When Y₄Sb₂PTe in P2/m is calculated with r2SCAN+rVV10, the interband ε2 (3 eV) is 10 and the interband ε2 (5 eV) is 9.7.
We ran LDA on Fe₆CGe₂ in P6̄2m and found that its net moment is 1.4 μB/atom.
We ran r²SCAN on IrBaSi in P2₁3 and found that its volume is 24 Å³/atom.
When Sc₆PS₅ in C2/m is calculated with r²SCAN, the elastic constant (C44) is 82.5 GPa, the elastic constant (C55) is 80.5 GPa, the elastic constant (C66) is 62.5 GPa, the elastic constant (C15) is -25.4 GPa, the elastic constant (C25) is 25.6 GPa and the elastic constant (C35) is 0.2 GPa.
When Co2Nb (Fd-3m) is measured, the Debye temperature is 495 K (MgCu2 type, calorimetric, extrapolated to 0 K). We ran r²SCAN on C15 Co₂Nb (remark: metallic, and in good metals electrons carry most of the heat) and found that its bulk over shear modulus is 2.40, its longitudinal sound speed is 6.04 km/s, its transverse sound speed is 3.13 km/s, its mean sound speed is 3.50 km/s, its Debye temperature is 443 K and its minimum lattice thermal conductivity is 1.2 W/(m K).
We ran r²SCAN on In₉Ir₄Sc₁₁ in Cmmm and found that its magnetisation is 0.017 T and its spin polarisation at Fermi level is 0.0 %.
We ran r²SCAN on Cu₂TiSc₃ in P4mm and found that its colour CIELAB (L*) is 76, its colour CIELAB (a*) is 3, its colour CIELAB (b*) is 8 and its colour CIELAB (C*) is 9.
We ran r²SCAN on SnInPt₄ in Pmc2₁ and found that its net moment is 0.0 μB/atom.
We ran r²SCAN on Ga₂V₃NbC₂ in P3m1 and found that its permittivity at 633 nm (ε1) is 8.6 and its permittivity at 633 nm (ε2) is 21.
When SrCuSb in P63/mmc is calculated with HSE06, the volume is 26 Å³/atom.
When NbFeO₄ in I4₁md is calculated with HSE06, the energy of formation is -2.3 eV/atom.
We ran r²SCAN on RbAl3P6O20 in C2221 and found that its electron mass (along b) is 0.52 m_e, its electron mass (along a) is 0.52 m_e and its electron mass (along c) is 0.53 m_e.
We ran MACE-MPA-0 (machine-learned potential) on ZrVRu2 in P4/mmm and found that its volume is 16 Å³/atom.
In the lab, SnZnO3 (R-3) shows a band gap of 3.7 eV (powder, optical absorption). When ilmenite-type SnZnO₃ in R3̄ is calculated with HSE06, the theoretical smallest direct gap is 3.498 eV.
When BaAs₂ in Pc is calculated with r2SCAN+rVV10, the hydrostatic bulk modulus is 37.7 GPa.
We ran r2SCAN+rVV10 on P-3c1 Mg4Nb2O9(0001) on F-43m InAs(111)A and found that its work of separation is 1.01 J/m², its shortest distance across is 2.39 Å and its interface dipole is -1.58 eV.